Calculated properties

| compound | symmetry | method | result | experimental value |
|---|---|---|---|---|
| monoclinic VSBr | No. 11 | r²SCAN+rVV10 | in-plane electron effective mass 2.8 mₑ; conduction-band density-of-states effective mass 4.0 mₑ; 300 K effective density of conduction-band states NC 2e+20 cm^-3; energy difference from the first conduction band to the next with the same spin 0.00 eV; opposite-spin CB edge relative to the overall CB minimum 0.30 eV; hole mass 2.3 mₑ | - |
| triclinic Bi₂MgF₁₂ | No. 2 | r²SCAN+rVV10 | in-plane electron effective mass 0.99 mₑ; conduction-band density-of-states effective mass 0.95 mₑ; 300 K effective density of conduction-band states NC 2.3e+19 cm^-3; energy distance from the lowest conduction band to the next 0.62 eV; hole mass 13 mₑ; intralayer hole effective mass 9.4 mₑ | - |
| triclinic V₃TeI₄Br₃ | No. 1 | r²SCAN+U+rVV10 | in-plane electron effective mass 5.2 mₑ; conduction-band density-of-states effective mass 4.4 mₑ; 300 K effective density of conduction-band states NC 2.3e+20 cm^-3; energy difference from the first conduction band to the next with the same spin 0.13 eV; opposite-spin CB edge relative to the overall CB minimum 1.46 eV; hole mass 2.5 mₑ | - |
| monoclinic MnNbCl₆ | No. 15 | r²SCAN+U+rVV10 | in-plane electron effective mass 6.9 mₑ; conduction-band density-of-states effective mass 6.1 mₑ; 300 K effective density of conduction-band states NC 3.8e+20 cm^-3; energy difference from the first conduction band to the next with the same spin 0.00 eV; opposite-spin CB edge relative to the overall CB minimum 0.42 eV; hole mass 7.2 mₑ | - |
| NaTlO | Pmmn | r²SCAN+rVV10 | in-plane electron effective mass 0.48 mₑ; conduction-band density-of-states effective mass 1.3 mₑ; 300 K effective density of conduction-band states NC 3.7e+19 cm^-3; energy distance from the lowest conduction band to the next 0.00 eV; hole mass 0.76 mₑ; intralayer hole effective mass 1.2 mₑ | - |
| HfS2Br2 | P-1 | r²SCAN+rVV10 | in-plane electron effective mass 4.7 mₑ; conduction-band density-of-states effective mass 6.1 mₑ; 300 K effective density of conduction-band states NC 3.8e+20 cm^-3; energy distance from the lowest conduction band to the next 0.64 eV; hole mass 2.1 mₑ; intralayer hole effective mass 2.4 mₑ | - |
| orthorhombic GeSeS | No. 25 | r²SCAN+rVV10 | in-plane electron effective mass 0.27 mₑ; conduction-band density-of-states effective mass 0.30 mₑ; 300 K effective density of conduction-band states NC 4.1e+18 cm^-3; energy distance from the lowest conduction band to the next 1.00 eV; hole mass 0.72 mₑ; intralayer hole effective mass 0.48 mₑ | - |
| monoclinic InPS₄ | No. 14 | r²SCAN+rVV10 | in-plane electron effective mass 0.69 mₑ; conduction-band density-of-states effective mass 0.75 mₑ; 300 K effective density of conduction-band states NC 1.6e+19 cm^-3; energy distance from the lowest conduction band to the next 0.56 eV; hole mass 2.1 mₑ; intralayer hole effective mass 1.5 mₑ | - |
| monoclinic C₂H₃O₇PU | No. 14 | r²SCAN+rVV10 | in-plane electron effective mass 5.0 mₑ; conduction-band density-of-states effective mass 9.0 mₑ; 300 K effective density of conduction-band states NC 6.8e+20 cm^-3; energy distance from the lowest conduction band to the next 0.00 eV; hole mass 44 mₑ; intralayer hole effective mass 35 mₑ | - |
| monoclinic C₄H₅DyN₂O₇S | No. 14 | r²SCAN+rVV10 | in-plane electron effective mass 13 mₑ; conduction-band density-of-states effective mass 8.1 mₑ; 300 K effective density of conduction-band states NC 5.7e+20 cm^-3; energy distance from the lowest conduction band to the next 0.00 eV; hole mass 2.4 mₑ; intralayer hole effective mass 1.6 mₑ | - |
| CoClF2 | P-1 | r²SCAN+U+rVV10 | in-plane electron effective mass 0.77 mₑ; conduction-band density-of-states effective mass 2.7 mₑ; 300 K effective density of conduction-band states NC 1.1e+20 cm^-3; energy difference from the first conduction band to the next with the same spin 0.23 eV; hole mass 3.5 mₑ; intralayer hole effective mass 2.3 mₑ | - |
| AgTcCl4 | P-1 | r²SCAN+rVV10 | in-plane electron effective mass 10 mₑ; conduction-band density-of-states effective mass 12 mₑ; 300 K effective density of conduction-band states NC 1e+21 cm^-3; energy difference from the first conduction band to the next with the same spin 0.00 eV; hole mass 6.3 mₑ; intralayer hole effective mass 5.4 mₑ | - |
| orthorhombic Gd₃BiO₄I₄ | No. 38 | r²SCAN+rVV10 | in-plane electron effective mass 2.9 mₑ; conduction-band density-of-states effective mass 6.0 mₑ; 300 K effective density of conduction-band states NC 3.7e+20 cm^-3; energy difference from the first conduction band to the next with the same spin 0.01 eV; hole mass 0.84 mₑ; intralayer hole effective mass 0.56 mₑ | - |
| orthorhombic PaNCl | No. 59 | r²SCAN+rVV10 | in-plane electron effective mass 2.5 mₑ; conduction-band density-of-states effective mass 4.3 mₑ; 300 K effective density of conduction-band states NC 2.3e+20 cm^-3; energy difference from the first conduction band to the next with the same spin 0.00 eV; opposite-spin CB edge relative to the overall CB minimum 0.46 eV; hole mass 4.6 mₑ | - |
| PaIBr | C2/m | r²SCAN+rVV10 | in-plane electron effective mass 4.6 mₑ; conduction-band density-of-states effective mass 13 mₑ; 300 K effective density of conduction-band states NC 1.2e+21 cm^-3; energy difference from the first conduction band to the next with the same spin 0.01 eV; hole mass 2.5 mₑ; intralayer hole effective mass 2.1 mₑ | - |
| GeS | Imm2 | r²SCAN+rVV10 | in-plane electron effective mass 0.57 mₑ; conduction-band density-of-states effective mass 0.40 mₑ; 300 K effective density of conduction-band states NC 6.3e+18 cm^-3; energy distance from the lowest conduction band to the next 2.18 eV; hole mass 0.59 mₑ; intralayer hole effective mass 0.62 mₑ | GeS (orthorhombic layered, Pnma): hole mass = 2.44 m_e (along c, 77 K, ARPES) |
| monoclinic RbC₄O₃SF₉ | No. 14 | r²SCAN+rVV10 | in-plane electron effective mass 3.8 mₑ; conduction-band density-of-states effective mass 5.7 mₑ; 300 K effective density of conduction-band states NC 3.4e+20 cm^-3; energy distance from the lowest conduction band to the next 0.00 eV; hole mass 4.6 mₑ; intralayer hole effective mass 3.1 mₑ | - |
| Sn2SeS3 | Pm | r²SCAN+rVV10 | in-plane electron effective mass 0.42 mₑ; conduction-band density-of-states effective mass 1.3 mₑ; 300 K effective density of conduction-band states NC 3.9e+19 cm^-3; energy distance from the lowest conduction band to the next 0.08 eV; hole mass 0.76 mₑ; intralayer hole effective mass 0.57 mₑ | - |
| ScPSe2S2 | P-1 | r²SCAN+rVV10 | in-plane electron effective mass 0.82 mₑ; conduction-band density-of-states effective mass 1.7 mₑ; 300 K effective density of conduction-band states NC 5.6e+19 cm^-3; energy distance from the lowest conduction band to the next 0.53 eV; hole mass 1.3 mₑ; intralayer hole effective mass 1.1 mₑ | - |